First-principles data

When Nb (A2, Im-3m) at ambient pressure is measured, the heat capacity is 5.95 cal/(mol K) (298 K). When Nb (Im-3m) at ambient pressure is measured, the linear thermal expansion coefficient is 7.1 10⁻⁶/K (295 K) and the Grüneisen parameter is 1.6 (298 K). When Nb (bcc, Im-3m) at ambient pressure is measured, the standard entropy is 36.4 J/(mol K) (298.15 K). Nb (space group Im-3m) (at 8 GPa) was studied in DFT (LDA), where its direction-averaged CLTE at room temperature equals 5.746 ×10⁻⁶ K⁻¹, its Grüneisen γ(300 K) equals 1.529, its heat capacity C_p at room temperature equals 24.74 J/(mol K) and its entropy at 298.15 K equals 33.74 J/(mol K).
InVF6 (space group Imma) was studied in harmonic phonons (r²SCAN+U, with PBE+U's Born charges), where its first phononic bandgap edge ratio f_upper/f_lower from r2SCAN+U (1 when there is no gap) equals 1, its vibrational zero-point energy at the r2SCAN+U level equals 52.2 meV per atom, its r2SCAN+U vibrational entropy S_vib at 298 K equals 198.4 J/(mol K) and its phonon heat capacity at 298 K in the harmonic approximation (r2SCAN+U) equals 167.2 J/(mol K).